First-principles data

At the LDA+SOC level, 2H-tantalum disulfide shows a volume of 18 Å³ per atom. Measurements on it find a volume of 19.18 Å³/atom (diffraction).